DFT results

formula	symmetry	case	method	remark	result	lab value
WIr3 in contact with H-terminated diamond(001)	-	-	r2SCAN with HSE06 band edges	this method failed its lab check	n-SBH 4.87 eV; p-SBH 0.43 eV	-
Ca2 Cu1 Pt1	No. 11	-	r2SCAN	-	perceptual lightness L* 77; CIELAB red-green coordinate a* -2; color parameter b* 5; C* value in CIELAB color space 6	-
La1 Mo1 O6 Sr2	No. 14	-	r2SCAN+U	-	one-dimensional r.m.s. amplitude of vibration of strontium atoms at 298 K 0.096 Å; one-dimensional r.m.s. amplitude of vibration of lanthanum atoms at 298 K 0.080 Å; one-dimensional r.m.s. amplitude of vibration of molybdenum atoms at 298 K 0.063 Å; one-dimensional r.m.s. amplitude of vibration of oxygen atoms at 298 K 0.104 Å	-
CsMo2O3(PO4)2	P21/c	-	HSE06	-	max abs(m) in Mo atomic spheres 0.42 μ_B	-
Pa1 Rb2 Sc1 Se4	No. 10	-	r2SCAN+rVV10	-	Rb 4p PDOS per atom integrated over occupied states 6.0; Rb 4p-band center vs. EF (occupied states) -12.74 eV; Sc 3d PDOS per atom integrated over occupied states 1.6; Pa 6d PDOS per atom integrated over occupied states 2.6; Pa 5f PDOS per atom integrated over occupied states 1.8; Pa 5f-band center vs. EF (occupied states) -1.17 eV	-
P2 Sc1 Zr1	No. 123	-	MACE-MPA-0 (machine-learned potential)	-	V/N 18 Å3/atom	-
Rb2VF4	I4/mmm	Ba substituting for Rb, 1 in 8	DSH	doubtful	total spin moment per cell 0.000 μ_B; maximum spin magnetic moment on a single atom 2.503 μ_B	-
Au3 W1	No. 59	-	PBEsol	-	near-Fermi-level density of states (DOS, window half-width ≈ 0.4 eV) 0.981 states/eV per atom; modulus of rigidity (Hill average) 55.08 GPa; modulus of elasticity (Hill average) 152.3 GPa; Hill-averaged Poisson ratio 0.383; longitudinal sound velocity vl (polycrystalline) 3.858 km/s; S-wave velocity of the polycrystalline material 1.683 km/s	-
Y4MgS5	I4/m	-	r2SCAN	-	real part of the relative permittivity at 633 nm -5.8; imaginary part of the relative permittivity at 633 nm 3.7	-
glaserite-type Tl2MoO4	-	-	r2SCAN	-	effective mass of conduction electrons within the a–b plane 2.9 m0; electron effective mass along c 1.4 m0	-
B2 Ba2 O5	No. 71	-	r2SCAN	-	Ba 5p PDOS per atom integrated over occupied states 5.9; occupied Ba 5p band center relative to the valence band maximum -11.02 eV; B 2p PDOS per atom integrated over occupied states 1.1; occupied B 2p band center relative to the valence band maximum -4.58 eV; O 2p PDOS per atom integrated over occupied states 5.1; occupied O 2p band center relative to the valence band maximum -2.67 eV	-
Rh1 Sn2	No. 140	-	BLYP	-	V/N 22 Å3/atom	volume 19.37 Å³/atom (diffraction)